Formula & Symmetry & Case & Theory & Remark & Result & measured \\
\hline
TaFe4Ni intermetallic & F-43m, no. 216 & - & r2SCAN & - & field gradient Vzz (Ta) 0.00 ×10²¹ V/m²; field gradient Vzz (Fe) -5.93 ×10²¹ V/m²; field gradient's asymmetry (Fe) 0.00; field gradient Vzz (Ni) 0.00 ×10²¹ V/m² & - \\
chalcopyrite LiGaTe2 & I-42d & - & r2SCAN & - & electronic permittivity by r2SCAN 6.60 & - \\
BaGeS3 & P21/c & - & HSE06 & - & calculated band gap 2.62 eV & - \\
ZnMnF4 & P21/c & - & r2SCAN+U shifted to the HSE06 gap & - & onset of direct absorption at 1 per μm 5.53 eV; calculated onset above band gap 1.04 eV; onset of direct absorption at 10 per μm 7.31 eV; direct absorption at 589 nm 0.00 per μm; efficiency of an ideal solar cell 0.5 μm thick by direct absorption 0.0 % & - \\
Ca8RuIn2 intermetallic & C2/m, no. 12 & - & r2SCAN & - & net moment 0.00 μB/atom & - \\
C6H12N6O10Zn & P-1, no. 2 & - & r2SCAN+rVV10 shifted to the HSE06 gap & - & onset of direct absorption at 1 per μm 4.28 eV; calculated onset above band gap 0.20 eV; onset of direct absorption at 10 per μm 4.37 eV; direct absorption at 589 nm 0.00 per μm; efficiency of an ideal solar cell 0.5 μm thick by direct absorption 0.0 % & - \\
Sr4BiSbBr2 & P2/m, no. 10 & - & HSE06 & - & calculated least direct gap 1.34 eV; calculated band gap with spin-orbit coupling 0.94 eV; calculated least direct gap with spin-orbit coupling 0.94 eV & - \\
Ag2CuSbS4 & I-42m & - & r2SCAN & - & mean linear thermal expansion (1000 K) 9.2 ppm/K; mean linear thermal expansion (1300 K) 9.3 ppm/K & - \\
ThCr2Si2-type SmNi2As2 & - & - & r2SCAN & 4f levels left out & calculated band gap 0.00 eV & - \\
MgBeSn2As4 (magnesium beryllium tin arsenide) & I-4, no. 82 & (110) surface, BeSnAs2 termination above As, from the bulk band edges & r2SCAN+rVV10 & - & surface ionization energy 5.40 eV & - \\
Sr2CaRh4Sb3 (strontium calcium rhodium antimonide) & P-4m2, no. 115 & - & r2SCAN & - & elastic constant (C11) 121 GPa; elastic constant (C12) 67.2 GPa; elastic constant (C13) 80.6 GPa; elastic constant (C33) 135 GPa; elastic constant (C44) 32.6 GPa; elastic constant (C66) 36.6 GPa & - \\
Sc15OsMo8O48 (scandium osmium molybdenum oxide) & Fmm2, no. 42 & - & r2SCANh & - & energy of formation -2.95 eV/atom & - \\
Pb3Cd2O8 (lead cadmium oxide) & P4_332, no. 212 & - & HSE06 & - & calculated band gap 1.45 eV & - \\
MnNi2Al3 intermetallic & P-3m1, no. 164 & - & r2SCAN & - & energy of formation -0.50 eV/atom & - \\
delafossite LaCuO2 & - & +3% uniaxial strain along [11-20] & PBEsol & - & volume 17.9 Å³/atom & unstrained LaCuO2 (R-3m): volume 18.10 Å³/atom (diffraction) \\
Ba6Y2W3O18 (barium yttrium tungsten oxide) & R-3m, no. 166 & - & r2SCAN & - & electron Frohlich coupling 5.41; mean longitudinal polar phonon 58 meV & - \\
filled skutterudite CeFe4As12 & - & - & r2SCAN & - & shear modulus 103 GPa; Young's modulus 244 GPa; Poisson ratio 0.18; density 7.42 g/cm³; hydrostatic bulk modulus 126 GPa; universal anisotropy index 0.08 & - \\
thortveitite (Sc2Si2O7) & C2/m & holes & PBEsol on HSE06 bands & At their thermal speed the carriers would travel less than 0.5 nm between collisions, so transport in bands, which the calculation assumes, doesn't hold & drift mobility at 300 K 2.9 cm²/(V s); weighted mobility at 300 K 39 cm²/(V s); diffusion coefficient at 300 K 0.075 cm²/s; momentum relaxation time at 300 K 6.2 fs; acoustic branches share of resistance to nearest 5 percent 5; conductivity mass at 300 K 3.7 m_e & - \\
La2MgIr4Ga3 intermetallic & P-4m2, no. 115 & - & r2SCAN & - & quadrupole coupling size (Mg) 1.17 MHz; highest NQR line (Mg) 0.351 MHz & - \\
A-site-ordered perovskite EuCu3Fe4O12 & - & - & r2SCAN+U & - & calculated least direct gap 0.25 eV & band gap 0.12 eV (A-site ordered quadruple perovskite, low-temperature antiferromagnetic insulator, ceramic, infrared reflectivity) \\
BaMgCrF7 (barium magnesium chromium fluoride) & P2_1/c, no. 14 & - & r2SCAN+U & - & shear modulus 34.4 GPa; Young's modulus 87.5 GPa; Poisson ratio 0.27; density 4.46 g/cm³; hydrostatic bulk modulus 63.8 GPa; universal anisotropy index 0.50 & - \\
NiPd4Al5 intermetallic & P4/mmm, no. 123 & - & r2SCAN & - & bulk modulus 173 GPa & - \\
C9H5ClN2O2 & P-1 & - & r2SCAN+rVV10 & - & field gradient Vzz (Cl) 35.3 ×10²¹ V/m²; field gradient's asymmetry (Cl) 0.10; quadrupole coupling size (Cl) 69.8 MHz; highest NQR line (Cl) 35.0 MHz & - \\
Sc2NiZn intermetallic & P4/mmm, no. 123 & - & r2SCAN & - & unscreened plasma energy of free electrons 4.94 eV; least unscreened plasma energy over polarisations 4.77 eV; lowest plasmon 13.61 eV; sunlight absorbed by an opaque piece 44 %; daylight through a 10 nm film 37 %; width of hyperbolic range 0.00 eV & - \\